crystal, symmetry, case, functional, remark, result, experimental value
tetragonal LiUSb₂, P4/nmm, -, r2SCAN+rVV10, -, ρ_calc 8.20 g/cc; cohesive energy per atom 3.95 eV/atom; density of states at the Fermi level 0.451 per eV per atom, -
zinc-blende beryllium telluride, -, -0.5% uniaxial strain along [111], HSE06, -, calculated band gap 2.57 eV, "unstrained BeTe (zinc blende, F-43m): band gap = 2.8 eV (300 K, indirect, optical reflection)"
tetragonal Ba₂EuTaO₆, I4/m, -, r²SCAN, the magnetic order is undecided, maximum local magnetic moment 5.92 Bohr magnetons; J_s 0.45 T; E(lowest non-FM order) − E(FM) 1 meV per magnetic atom, -
tetragonal Eu₃SiO₅, P4/ncc, -, r²SCAN, -, total magnetic moment per atom 2.33 μB per atom, saturation moment per atom = 2.23 μB (0 K)
tetragonal MgIn₂, I4/mmm, "wavelength: 633, thickness: 10", PBEsol, -, spectrally averaged (400–700 nm) volume-normalised absorption of a small nanosphere in water 3.6 μm² per μm³; spectrally averaged (700–1350 nm) volume-normalised absorption of a small nanosphere in water 1.0 μm² per μm³; mean interband contribution to Im ε between 800 and 2500 nm 58.5, -
(0001) rhombohedral GaAlS₃ surface, R3̄m, -, "HSE06, with the vacuum from r2SCAN+rVV10", -, HSE06 E_vac − E_VBM at the most stable surface 7.86 eV; E_vac − E_C (HSE06) 5.18 eV, -
hexagonal GaSiAsS, P6̄m2, -, HSE06, -, calculated smallest valence-to-conduction band separation at the same k-point 2.14 eV, -
orthorhombic Sb₂Se₃ (antimony triselenide), Pnma, "2D sheet, 1 layer", PET-MAD-S 1.6+D3(BJ) (machine-learned potential), -, cleaving energy 0.44 J m-2, -
sudburyite (palladium antimonide), P6₃/mmc, -, r²SCAN, -, V/N 20.6 Å³ per atom, volume = 20.10 Å³/atom (diffraction)
rhombohedral Na₂Ca(CO₃)₂, R3̄, temperature: 300, Boltzmann equation in r2SCAN, -, "average κ_L (r2SCAN, 300 K) 1.77 W/(m K)", -
orthorhombic BiSeI (bismuth selenoiodide), Pmmn, -, "r2SCAN+rVV10 with independent particles and r2SCAN+rVV10's gap, at long wavelengths", -, IPA birefringence Δn(0) in the static limit 1.494; zero-frequency IPA refractive index n(0) 3.73, -
ThReB4, Cmmm, -, r²SCAN, -, ρ_calc 11.46 g/cc; energy relative to the most stable decomposition products -17 meV atom⁻¹; cohesive energy per atom 6.91 eV/atom; density of states at the Fermi level 0.21 per eV per atom, -
monoclinic Na₃Tl₅S₈, C2, -, r²SCAN, -, ρ_calc 5.49 g/cc; cohesive energy per atom 2.92 eV/atom, -
hexagonal Zr₃MoN₄, P6̄m2, -, SevenNet-0 (machine-learned potential), -, V/N 11.7 Å³ per atom, -
BeO, P42/mnm, -, r2SCAN+rVV10, -, ρ_calc 2.93 g/cc; energy relative to the most stable decomposition products 19 meV atom⁻¹; cohesive energy per atom 6.37 eV/atom, "density = 2.69 g/cm³ (beta, tetragonal); BeO (P63mc): cohesive energy = 1183.1 kJ/mol (298 K, standard enthalpy of atomisation)"
orthorhombic NiMn₂O₄ (nickel manganite), Imma, -, r2SCAN+U, -, V/N 10.6 Å³ per atom, NiMn2O4 (Fd-3m): volume = 10.77 Å³/atom (diffraction)
rhombohedral TlSbF₆ (thallium hexafluoroantimonate), R3̄, -, G₀W₀@r2SCAN (with r2SCAN's spin-orbit coupling added), -, "calculated direct bandgap E_g,dir (G0W0 with SOC) 8.41 eV; calculated difference between the direct and fundamental band gaps (G0W0+SOC) 0.19 eV", -
Cs3Mn4F12, P4/mmm, -, r²SCAN, -, calculated band gap 0.00 eV, -
Pb2NH, R-3m, -, PBEsol, -, K_0 58 GPa, -
trigonal TiW₃Al₂C₂, P3m1, -, PBEsol, -, V/N 13.1 Å³ per atom, -
Cu2CdO4, P2/c, -, r2SCAN+rVV10, -, ρ_calc 5.99 g/cc; energy relative to the most stable decomposition products 124 meV atom⁻¹; cohesive energy per atom 3.80 eV/atom, -
orthorhombic Ba₄S₃Cl₂, Cmcm, -, r²SCAN, -, calculated band gap 2.65 eV, -
4H polytype of SiC containing 10^18.65 Al dopant atoms/cm³ after growth at 1600 °C with anion share 0.7, -, -, VASP (PBEsol), "in holes, at the solubility limit", log10 doping limit (cm⁻³) 19.55, -
rhombohedral ordered Ge₀.₂₅Si₀.₇₅, R3m, -, SCAN, -, calculated band gap 0.74 eV, -
orthorhombic BaSmCuS₃, Cmcm, -, HSE06, -, ρ_calc 5.17 g/cc; energy relative to the most stable decomposition products -64 meV atom⁻¹, -
SrGaSnH, P3m1, -0.8% biaxial strain in the (0001) plane, PBEsol, -, modulus of rigidity (Hill average) 34.67 GPa; polycrystalline Young's modulus (Hill) 83.44 GPa; elastic constant C11 123.8 GPa; elastic constant C12 33.14 GPa; elastic constant C13 21.76 GPa, -
triclinic Tc₃O₈F₅, P1̄, -, HSE06, -, calculated band gap 3.52 eV, -
orthorhombic KAlSCl₂, Ima2, -, r²SCAN, -, ρ_calc 1.98 g/cc; energy relative to the most stable decomposition products 54 meV atom⁻¹; cohesive energy per atom 3.78 eV/atom, -
monoclinic Na₂Ti₂TeO₈, C2/m, -, r2SCAN+rVV10, -, K_0 81 GPa, -
β-vanadyl phosphate, -, -, r2SCAN+U, -, shear modulus 37.9 GPa; modulus of elasticity in tension 91 GPa, -
rhombohedral InVWO₇, R3, -, r²SCAN, -, ρ_calc 4.00 g/cc; energy relative to the most stable decomposition products 43 meV atom⁻¹; cohesive energy per atom 5.74 eV/atom, -
Cs2PbI4, Fd-3m, -, PBE, -, ρ_calc 3.69 g/cc; energy relative to the most stable decomposition products 76 meV atom⁻¹; cohesive energy per atom 2.51 eV/atom, -